HSEsol predicts that MgZn3Te4 in I-42m has a net spin moment of 0.00 μ_B/atom. DFT-LDA predicts that MnZn in P4/mmm (spins up-up-down) has a net spin moment of 0.38 μ_B/atom. GGA-PBEsol gives the (0001) surface of hexagonal Gd2O3 in P-3m1 (5.8 Å film) a net spin moment of 2.80 μ_B/atom. r²SCAN+U predicts that Li4CuCo5O12 in C2 has a net spin moment of 0.00 μ_B/atom. In the lab, PuSi (Pnma) shows a saturation moment per atom of 0.165 μB (saturation magnetisation). r²SCAN gives PuSi in Pnma a net spin moment of 2.96 μ_B/atom. HSE gives Ba2YCu4O8 in Cmmm a net spin moment of 0.07 μ_B/atom. PBEsol+SOC predicts that Fe4GaAlSn2 in Pmmm has a net spin moment of 0.08 μ_B/atom. r²SCAN predicts that Y4ScMg in P4/mmm has a net spin moment of 0.06 μ_B/atom. r²SCAN gives full-Heusler Ru2ZrSn a net spin moment of 0.00 μ_B/atom. r²SCAN+rVV10 predicts that Mg4SnO5 in I4/mmm has a net spin moment of 0.00 μ_B/atom. r²SCAN gives TaGa2Ge2 in I4/mmm a net spin moment of 0.00 μ_B/atom. r²SCANh predicts that HgNi3O4 in P-3m1 has a net spin moment of 0.00 μ_B/atom. GGA-PBEsol predicts that the (110) surface of CoPt2Ni in P4/mmm (3.8 Å film) has a net spin moment of 0.92 μ_B/atom. r²SCAN+rVV10 gives CaPdCu in Pnma a net spin moment of 0.00 μ_B/atom. r²SCAN+U predicts that Hg4Ti6Ta4O25 in C2 has a net spin moment of 0.00 μ_B/atom. HSE predicts that Li2MoF6 in P312 (-1% equibiaxial strain in (0001)) has a net spin moment of 0.22 μ_B/atom.